[r2SCAN] Ba6IrAu2 (space group Pnnm): formation energy = -0.49 eV/atom
[r2SCAN] Rb2TiW3O12 (space group C2): formation energy = -2.55 eV/atom
[r2SCAN] VZn (space group P4/nmm): formation energy = 0.03 eV/atom
[MACE-MPA-0 (machine-learned potential)] NaCa2AlS4 (space group I-42m): formation energy = -1.56 eV/atom
[r2SCAN] Mn2TiSi (space group Fm-3m): formation energy = -0.41 eV/atom
[WC] MnCu4ZnInGa (space group P4/mmm) (remark: doubtful: it includes the strain energy of another functional's geometry): formation energy = -0.02 eV/atom
[MACE-MPA-0 (machine-learned potential)] In2BiSbO8 (space group Immm): formation energy = -1.48 eV/atom
[r2SCAN+rVV10] MgGeTe2 (space group R-3m): formation energy = -0.47 eV/atom
[r2SCAN] Sr3Au4In4 (space group Immm): formation energy = -0.70 eV/atom
[PBEsol] Sc2Nb2O7 (space group Fd-3m): formation energy = -3.00 eV/atom
[HSE06] Sn2Cd3Se3Te2 (space group R-3m) (remark: doubtful: it includes the strain energy of another functional's geometry): formation energy = -0.43 eV/atom
[MS2] Ag2HgSnS2Se2 (space group Fmm2) (remark: doubtful: it includes the strain energy of another functional's geometry): formation energy = -0.19 eV/atom
[r2SCAN] thorium diphosphate (space group R-3): formation energy = -2.97 eV/atom
[r2SCAN+rVV10] Sr5CaAs4P2 (space group Amm2): formation energy = -1.29 eV/atom
[r2SCAN] Cu5Ag (space group Cmmm): formation energy = 0.07 eV/atom
[r2SCAN+rVV10] BaYAu2Sb2 (space group P-3m1): formation energy = -0.97 eV/atom
[r2SCAN] trisilicon tetranitride (space group C2/m): formation energy = -1.15 eV/atom; vs measured: Si3N4 (phase not stated): formation enthalpy = -787.8 kJ/mol (298.15 K)
[MACE-MPA-0+D3(BJ) (machine-learned potential)] LaAlSe3 (space group R-3c): formation energy = -1.38 eV/atom
[LAK] C5H13Cl3N2Zn (space group P21) (remark: doubtful: it includes the strain energy of another functional's geometry): formation energy = -0.50 eV/atom
[r2SCAN] Ba2PdZn6 (space group P-3m1): formation energy = -0.22 eV/atom
[r2SCAN+rVV10] C14H14Cl2Sn (space group C2/c): formation energy = -0.12 eV/atom
[r2SCAN] Sc11Pd4Zn9 (space group Cmmm): formation energy = -0.56 eV/atom
[r2SCAN] Cr3Si-type trimolybdenum silicide: formation energy = -0.33 eV/atom; vs measured: formation enthalpy = -118.4 kJ/mol (298 K, thermochemical tables)
[r2SCAN] V6MoAl (space group Pm-3): formation energy = -0.09 eV/atom